| Crystal | Symmetry | System | observed | Method | Remark | Result |
|---|---|---|---|---|---|---|
| Ti3SnV2S4 | P-6m2, No. 187 | - | - | DFT-PBE | - | density 5.28 g/cc; energy relative to competing phases 70 meV per atom; cohesive energy Ec 5.24 eV per atom; total density of states (TDOS) at EF 0.58 per eV per atom |
| Mn2Sb2Te5 | P-3m1, No. 164 | - | - | DFT-HSE06 | - | calculated band gap 0.94 eV |
| NiCo2S4 | Imma | - | - | DFT-PBEsol | - | density 5.22 g/cc; total density of states (TDOS) at EF 0.42 per eV per atom |
| RbBe2(BO3)F2 | R32, No. 155 | - | volume 12.53 Å³/atom (293 K, diffraction) | DFT-r2SCAN | - | volume 12.5 Å³ per atom |
| Li2TmZn4 | P6_3/mmc, No. 194 | - | - | r²SCAN, at 300 K with vibrations | - | phonon-corrected volume V at 300 K from the r2SCAN meta-GGA 17.07 Å³ per atom |
| NbO2Cl | Pnma, No. 62 | - | - | r²SCAN+rVV10 | - | volume 15.9 Å³ per atom |
| LiPO2F2 | C2/m, No. 12 | - | - | rev-vdW-DF2 | - | calculated isolated monolayer bandgap 5.81 eV |
| MgPdAs | F-43m, No. 216 | - | - | DFT-PBEsol | - | net spin moment 0.00 Bohr magnetons per atom |
| FeB | Pnma, No. 62 | (001)-oriented surface, 7.9 Å film | FeB (Pnma): work function 3.6 eV | DFT-PBEsol | - | work function Φ 4.84 eV |
| Al2WO6 | P312, No. 149 | - | - | r²SCAN+rVV10 | - | density 6.51 g/cc; energy relative to competing phases 102 meV per atom; cohesive energy Ec 6.47 eV per atom |
| HfZr5N6 | C2/m, No. 12 | +1.5% uniaxial strain along [010] | - | DFT (LDA) | - | calculated band gap 0.00 eV |
| Na2LiPO4 | Cmc2_1, No. 36 | - | - | DFT-r2SCAN | - | density 2.56 g/cc; energy relative to competing phases 70 meV per atom; cohesive energy Ec 4.69 eV per atom |
| Sc4AlN5 | I4/mmm | at 10 GPa | - | DFT-HSE06 | - | calculated band gap 0.98 eV |
| Au5Cd8O2 | I4/mmm, No. 139 | - | - | DFT-r2SCAN | - | formation energy per atom -0.43 eV per atom |
| BeZn2S2Se | P3m1 | +1.5% biaxial strain in the (0001) plane | - | DFT-PBEsol | without LO-TO splitting | maximum zone-center phonon frequency (no LO-TO splitting) 578 1/cm |
| LiMnWCl6 | C2 | - | - | r²SCAN+U | the magnetic order is undecided | net spin moment 0.22 Bohr magnetons per atom |